Calculated properties

In experiments on unstrained Nb3Rh (Pm-3n), the volume is 16.73 Å³/atom (diffraction). According to PBEsol, Cr3Si-type Nb₃Rh ([110] axis strained uniaxially by +1%) has a volume per atom of 16.7 Å³/atom.
According to r2SCAN, tetragonal Ca₃SnSe₄ (P4/mmm) has a volume per atom of 26.5 Å³/atom.